Formula  Symmetry  Case  Method  Result  lab value
HfZrAl  P63/mmc  -  rev-vdW-DF2  Debye temperature from elastic constants 321.2 K  -
CuAs₂Se  P3m1, no. 156  -  r2SCAN+rVV10  mean Bader basin volume V_Bader of Cu 14.1 Å³; mean Bader basin volume V_Bader of As 22.3 Å³; mean Bader basin volume V_Bader of Se 24.9 Å³  -
cubic KBr(110)/orthorhombic Ca₃AsN(100)  -  -  r2SCAN+rVV10  ideal work of separation (W_sep) 0.642 J/m2; shortest interatomic distance across the interface 3.17 angstrom; interface dipole Δ -0.679 eV  -
GaBiTe  Cm, no. 8  -  r2SCAN+rVV10 shifted to the HSE06 gap  refractive index (589 nm, 26° from c) 3.62; nb(589 nm) 4.58; real part of the refractive index at 589 nm with the electric field 50° off the a axis 4.98  -
KNa11Rh6F36  P1  -  HSE06  computed band gap Eg 2.25 eV  -
C₁₂H₁₄N₄  P-1, no. 2  -  r2SCAN+rVV10 and r2SCAN  average energy of the polar longitudinal-optic modes 67 meV  -
Y2AlGe6  C2/m  -  r²SCAN  average QTAIM charge of Y 1.64 e; average QTAIM charge of Al 1.73 e; average QTAIM charge of Ge -0.83 e  -
Bi₅Pd₂Sr₄  P2/m, no. 10  -  r2SCAN+rVV10  unscreened free-electron (Drude) plasma energy 2.84 eV; smallest principal value of unscreened ħω_p 2.43 eV; position of the lowest plasmon resonance 11.38 eV; plasmonic quality factor −ε1/ε2 at 633 nm 0.01; solar absorptance αs (opaque) 50 %  -
tetragonal lanthanum carbide  -  -  BEEF-vdW, with its ensemble's spread  heat of formation -0.24 eV per atom  formation enthalpy = -17 kcal/mol (298 K)
hexagonal gallium monotelluride  P6₃/mmc, no. 194  Co dopant on a Ga site, on 1 of 16 sublattice sites  PBEsol+DMFT  largest long-lived d-shell local moment in the paramagnetic state 2.592 Bohr magnetons; largest instantaneous d-electron local moment 2.706 Bohr magnetons  -
Sr3Mg2In4  C2/m  -  r²SCAN  Vzz(Mg) 1.10 ×10²¹ V/m²; Mg quadrupolar asymmetry parameter ηQ 0.54; absolute value of eQV_zz/h at the magnesium nucleus 5.29 MHz; highest NQR transition frequency for Mg 1.51 MHz  -
WCoP₂  P6₃/mmc, no. 194  -  HSE06  atomic volume 12.9 Å³/atom  -
GaKBr₆  P1, no. 1  -  GW (G₀W₀@r2SCAN)  computed Eg (direct) 5.094 eV  -
OsTiGe  Ima2, no. 46  -  r²SCAN  density 11.49 g/cm³; energy above the convex hull of competing phases -39 meV atom⁻¹; cohesive energy 6.14 eV per atom; Fermi-level density of states 0.27 per eV per atom  -
β-germanium(IV) selenide  -  Ge antisite on the Se site, at (0.17, 0.02, 0.19) on a 4e lattice site  r2SCAN+rVV10 with HSE06 band edges  number of singly occupied orbitals in the +2 charge state 0.00; number of singly occupied orbitals in the 0 charge state 0.00; number of singly occupied orbitals in the -1 charge state 1; number of singly occupied orbitals in the -2 charge state 0.00  -
As₂SO₆  P2₁2₁2, no. 18  Cu interstitial defect  r2SCAN+rVV10 with HSE06 band edges  (2+/+) charge transition level above the VBM 1.30 eV; (2+/+) charge transition level below the CBM 4.49 eV; (+/0) charge transition level above the VBM 3.21 eV; (+/0) charge transition level below the CBM 2.59 eV; (0/−) charge transition level above the VBM 3.48 eV; (0/−) charge transition level below the CBM 2.31 eV  -
monoclinic TaSb₂(001)/cubic LaPd₃(110)  -  -  r2SCAN+rVV10  ideal work of separation (W_sep) 3.00 J/m2; shortest interatomic distance across the interface 2.46 angstrom; work function of TaSb₂ minus that of LaPd₃ -0.459 eV  -
A-type Y2O3  P-3m1  -1.2% uniaxial strain along [1-100]  PET-OMat-S (machine-learned potential)  atomic volume 13.7 Å³/atom  unstrained Y2O3 (Ia-3): volume = 15.07 Å³/atom (298 K, diffraction)
Mn3AuN  Pm-3m  -  PBEsol  minority-spin transport electron-phonon coupling constant 0.30  -
SrXe₃F₁₈P₂  C2/m, no. 12  (100) facet, top layer 3 F, then F, 2 Xe, F, 2 Xe, F (out of 3 F) and F, from the bulk band edges  r2SCAN+rVV10  surface ionization potential 8.89 eV  -
RuPdO₄  Cmmm, no. 65  -  r²SCAN  intensity reflection coefficient at 450 nm 49 %; intensity reflection coefficient at 550 nm 45 %; intensity reflection coefficient at 633 nm 38 %; intensity reflection coefficient at 650 nm 38 %  -
Al₂FeMn  I4/mmm, no. 139  double counting: fixed, bands: r2scan, kelvin: 600  r2SCAN+DMFT at 600 K with a fixed double counting, paramagnetic  energy gap from paramagnetic DMFT 0.0 eV; DMFT long-time local moment along one axis in the paramagnetic state, maximum over sites 1.90 Bohr magnetons; largest DMFT instantaneous on-site magnetic moment (z component) 2.46 Bohr magnetons  -
Hf4NbMo  Cmmm  -  r²SCAN  computed band gap Eg 0.00 eV  -
AlCa₃As₃  Pnma, no. 62  -  HSE06 with spin–orbit coupling  Sa (undoped, 600 K) -367 uV/K; Sa (undoped, 900 K) -338 uV/K; thermopower S (undoped, b direction, 600 K) -750 uV/K; thermopower S (undoped, b direction, 900 K) -578 uV/K; intrinsic c-axis thermopower at 600 K 370 uV/K; intrinsic c-axis thermopower at 900 K 106 uV/K  -